Calculated properties

TiMoB2O8 in #119 | HSE06 | calculated lowest direct bandgap: 2.91 eV
AgAuBr2 in #49 | HSE06+D3 | calculated lowest direct bandgap: 3.01 eV | crystallographic density Dx: 7.44 g cm⁻³
Ga4SnS4 in #205 | HSE06 | calculated lowest direct bandgap: 2.84 eV
Ho2MgTiO6 in #11 | PBEsol (remark: 4f levels left out) | calculated lowest direct bandgap: 3.28 eV
Cs2MnGaH6 in #164 | HSE06 | calculated lowest direct bandgap: 3.04 eV
Sb2TeI in #166 | HSE06 | calculated lowest direct bandgap: 0.50 eV
MgCN2 in #166 | HSE06 | calculated lowest direct bandgap: 5.92 eV
Zn2Si2AsP3 in #7 | r²SCANh | calculated lowest direct bandgap: 2.22 eV | crystallographic density Dx: 3.78 g cm⁻³ | ΔE vs. competing phases: 11 meV per atom
Cs2ZrTe3 in #12 | PBE | calculated lowest direct bandgap: 1.00 eV
PbBiVO5 in #12 | HSE06 | calculated lowest direct bandgap: 3.92 eV
Hg2NbCl7 in #119 | HSE06 | calculated lowest direct bandgap: 2.19 eV
zincblende CdTe in #216 | HSE06 | calculated lowest direct bandgap: 1.51 eV; vs measured: band gap 1.45 eV (298 K)
LaTaON2 in I212121 | HSE06 | calculated lowest direct bandgap: 2.06 eV; vs measured: LaTaON2 (alloy, Imma): band gap 2.0 eV (optical measurement)
LiZnSbS4 in I-4 | HSE06 | calculated lowest direct bandgap: 2.93 eV
MgGa2N2 in #166 | PBE0 | calculated lowest direct bandgap: 3.43 eV | crystallographic density Dx: 5.48 g cm⁻³
perovskite KMgF3 in Pm-3m | HSE06 | calculated lowest direct bandgap: 9.73 eV
LiCaGeSe3 in P-31m | HSEsol | calculated lowest direct bandgap: 2.60 eV | crystallographic density Dx: 4.24 g cm⁻³ | ΔE vs. competing phases: -2 meV per atom
rocksalt LaAs | r2SCAN | calculated lowest direct bandgap: 0.41 eV
LuYCl6 in Amm2 | HSE06 | calculated lowest direct bandgap: 4.98 eV
Ba3CeS7 in #44 | HSE06 | calculated lowest direct bandgap: 2.12 eV
K2PdP2 in Cmcm | HSE06 | calculated lowest direct bandgap: 1.88 eV
LiTiReO6 in P312 | HSE06 | calculated lowest direct bandgap: 3.55 eV
Pb2Mn7O9 in #38 | r²SCAN+U | calculated lowest direct bandgap: 1.44 eV
PbMg2I6 in #162 | r²SCAN+rVV10 | calculated lowest direct bandgap: 3.45 eV
KAlO2 in #19 | HSE06 | calculated lowest direct bandgap: 5.88 eV
GeSiO4 in I-4 | HSE06 | calculated lowest direct bandgap: 6.81 eV | crystallographic density Dx: 2.89 g cm⁻³ | ΔE vs. competing phases: 15 meV per atom
SnO in #161 | HSE06 | calculated lowest direct bandgap: 2.45 eV; vs measured: SnO (P4/nmm): smallest direct gap 2.5 eV
BaPb2Cl6 in #157 | HSE06 | calculated lowest direct bandgap: 4.08 eV
BaLaCuO2(BO3) in #100 | r2SCAN | calculated lowest direct bandgap: 1.26 eV
IrI2Cl in P-1 | HSE06 | calculated lowest direct bandgap: 2.47 eV
Na4BiH in #36 | HSE06 | calculated lowest direct bandgap: 1.50 eV
Rb2Ga2As2O7 in #164 | HSE06 | calculated lowest direct bandgap: 5.59 eV